First-principles data

r2SCAN meta-GGA predicts that full-Heusler YPd2Pb has an atomic volume of 20.0 Å^3/atom. When YPd2Pb (Fm-3m) is measured, the volume is 19.46 Å³/atom (diffraction). DFT (PBEsol) gives Cd2HgS3 in #156 (-1% biaxial strain in the (0001) plane) a reciprocal of the direction-averaged inverse hole effective mass of 0.149 m₀, an elastic strain energy of 1.697 meV/atom and an avg. in-plane stress (+ = tension) of -0.992 GPa. DFT (PBE) predicts that Ru2CoNiAl4 in #166 (+2.4% uniaxial strain along [0001]) has a ⟨ε_⊥⟩ of -0.555 %. r2SCAN meta-GGA gives VBeAl2 in #139 a net magnetization of 0.24 μB/atom. r2SCAN+D4 predicts that SbSI in #156 (gap: own, wavelength: 589, thickness: 500) has an optical birefringence at 589 nm of 0.753. PBEsol, quasi-harmonic to first order gives Ta2CrB2 in #127 an α_L (directional mean, 300 K, PBEsol) of 4.9 10⁻⁶/K, a PBEsol mean coefficient of linear thermal expansion (CLTE) between 300 and 1000 K of 6.0 10⁻⁶/K and a mode-averaged Grüneisen parameter at room temperature calculated with the PBEsol functional of 1.51. r2SCAN+rVV10 gives EuI2 in Pnma a crystallographic density D_x of 5.53 g/cm^3, an E_hull (compound itself excluded from the hull) of -255 meV/atom and a cohesive energy of the solid of 3.62 eV per atom. Experimentally, EuI2 (phase not stated) has a density of 5.5 g/cm³ (298 K). r2SCAN+rVV10 gives SbSeI in #156 an E_f of -0.32 eV per atom. In the lab, SbSeI (Pnma) shows a formation enthalpy of -22.3 kcal/mol (vapour pressure measurement). PET-OMat-S (machine-learned potential) gives HfTa2C3 in P-3m1 an E_f of -0.80 eV per atom. HSE06 hybrid DFT gives CaBe2P2 in P-3m1 a computed band gap of 1.38 eV. r2SCAN+rVV10 predicts that K3NaPt2As4 in #59 has a crystallographic density D_x of 5.38 g/cm^3, an E_hull (compound itself excluded from the hull) of 13 meV/atom and a cohesive energy of the solid of 3.43 eV per atom. r2SCAN+rVV10 gives GeC6F3 in #1 (no spin) an E_f of -0.94 eV per atom. r2SCAN+rVV10 predicts that SrCuO2 in #131 has an E_f of -1.96 eV per atom. rVV10 predicts that SnGe7O8 in #8 (remark: without LO-TO splitting) has a top zone-centre optical mode of 631 1/cm. PBE0@PBE gives phase V Na2SO4 a computed band gap of 7.58 eV. r2SCAN meta-GGA predicts that EuMgF4 in #36 (remark: the magnetic order is undecided) has a maximum atomic magnetic moment μ_max of 6.78 μB, a magnetic polarization J of 1.02 T and an energy change from FM to the most stable non-FM ordering of 0.0 meV per magnetic atom. DFT (PBE) gives Ti2Co3AlSn in #160 an E_f of -0.53 eV per atom. r2SCAN+rVV10 gives Ti3PdPt2Ge3 in #156 a net magnetization of 0.00 μB/atom. r2SCAN meta-GGA predicts that TlFe3Te3 in #11 has an E_f of -0.03 eV per atom. r2SCAN meta-GGA gives a (001) film of Mo (about 8 Å thick, with W for the outermost Mo) an E_vac − E_F of 4.15 eV. HSE06 hybrid DFT predicts that CaBr2 in #15 has a computed minimum direct band gap of 5.93 eV. r2SCAN meta-GGA gives ThAu2 in #191 an E_f of -0.78 eV per atom. r2SCAN+rVV10 predicts that Na2LiInAs2 in #72 has a crystallographic density D_x of 3.91 g/cm^3, an E_hull (compound itself excluded from the hull) of -16 meV/atom and a cohesive energy of the solid of 2.74 eV per atom. PBE+SOC gives Nb a D(E) averaged from about 0.2 eV below to about 0.2 eV above E_F of 1.569 states/eV per atom, an avg. Fermi velocity v_F of 5.405 10⁵ m/s, a direction-averaged ω_p of 8.999 eV and a bulk resistivity × MFP, directional mean of 3.989 10⁻¹⁶ Ω m². Measurements on it find a plasma energy of 7.21 eV (from infrared Drude fit, optical) and a product of resistivity and mean free path of 3.7 10⁻¹⁶ Ω m² (the empirical constant of Goodman and Kuhn). r2SCAN meta-GGA predicts that Lu6(BO3)4(CO3)2(C2O4) in #15 has a computed minimum direct band gap of 4.26 eV. PET-OMAD-S (machine-learned potential) gives Cd substituting for Na in Na2CaOF2 in P4/mmm (1 in 8) a substitution energy of 1.99 eV. HSE06 hybrid DFT gives MgSnN2 in I-42d a computed minimum direct band gap of 2.18 eV. Experimentally, MgSnN2 (alloy, Fm-3m) has a band gap of 2.3 eV. DFT (PBEsol) predicts that ZrVC2 in #123 has a bulk modulus B of 259 GPa. GW (G₀W₀@PBE) predicts that CaI2 in #58 has a computed band gap of 5.52 eV. Experiment gives CaI2 (P-3m1) a band gap of 6.0 eV. r2SCAN meta-GGA predicts that CaMgSn2P4 in #82 has an E_f of -0.47 eV per atom. DFT (PBE) predicts that NaNSiO in #160 has an atomic volume of 17.3 Å^3/atom. r2SCAN+U gives FeTi3O8 in #65 a crystallographic density D_x of 4.36 g/cm^3.